Simulation summary

1. BiAlSbO₆ (P3̄1c, no. 163): r²SCAN (remark: has imaginary modes; without LO-TO splitting) ω_max(Γ) 671 1/cm
2. NaTi₂(AsO₄)₃ (R3̄, no. 148): r²SCAN cell volume per atom 14.0 Å3/atom
3. MAX-phase Ti₂AlN: r²SCAN+D3 formation energy from the elements -1.32 eV/atom
4. CoSbS(100) slab (P2₁3, no. 198), outermost layer SbS, subsurface Co, from the bulk band edges: r²SCAN E_vac − E_VBM 5.21 eV
5. wurtzite-stannite Cu₂ZnSnS₄, biaxially strained by +2.4% in the (010) plane: r²SCAN cell volume per atom 20.4 Å3/atom; vs measured: unstrained Cu2ZnSnS4 (I-4): volume = 20.02 Å³/atom (293 K, diffraction)
6. Sn₃WO₆ (C2/c, no. 15), point defect Niᵢ: the study of a defect (r²SCAN+rVV10, against HSE06's band edges) defect formation energy E_f (E_F at midgap, most favorable chemical potentials) 1.17 eV, ΔE_f of the interstitial (E_F at mid-gap, μ of the pure element) 0.67 eV
7. Bi12TiO20 (I23): r²SCAN formation energy from the elements -1.48 eV/atom
8. Ca4NiO6 (R-3c), Ni on Ca's site, site 6a at 0 0 0.25: HSE06 (remark: further charges may be stable) transition level ε(2+/+) measured from the VBM 0.24 eV, transition level ε(2+/+) measured down from the CBM 2.80 eV